Simulation summary

When unstrained Cs2UO2Cl4 (C2/m) is measured, the volume is 28.39 Å³/atom (20 K, diffraction). We ran r2SCAN on dicesium uranyl tetrachloride (Cs2UO2Cl4) in C2/m, #12 ((010) in-plane biaxial strain of +1.5%) and found that its cell volume per atom is 30.2 Å³/atom.

When Ni2IrZn in Pmm2 is calculated with r2SCAN, the cell volume per atom is 12.1 Å³/atom.

We ran LDA on Ca2RuH6 in Fm-3m, #225 and found that its cell volume per atom is 9.7 Å³/atom.

We ran PET-OMAD-S (machine-learned potential) on Mg4Se3Te in Cm, #8 (+1% uniaxial strain parallel to [010]) and found that its cell volume per atom is 27.9 Å³/atom.

When Ti12Cu3Ni in I4/mmm is calculated with MACE-MPA-0 (machine-learned potential), the cell volume per atom is 15.7 Å³/atom.

We ran r2SCAN on Ba3Pt2Zn4 in C2/m, #12 and found that its cell volume per atom is 26.2 Å³/atom.

When Hf3ZrC4 in Pm-3m, #221 is calculated with PBEsol, the cell volume per atom is 12.3 Å³/atom.

We ran r²SCAN+D3(BJ) on monoclinic ferrocene (C10H10Fe) and found that its cell volume per atom is 8.8 Å³/atom.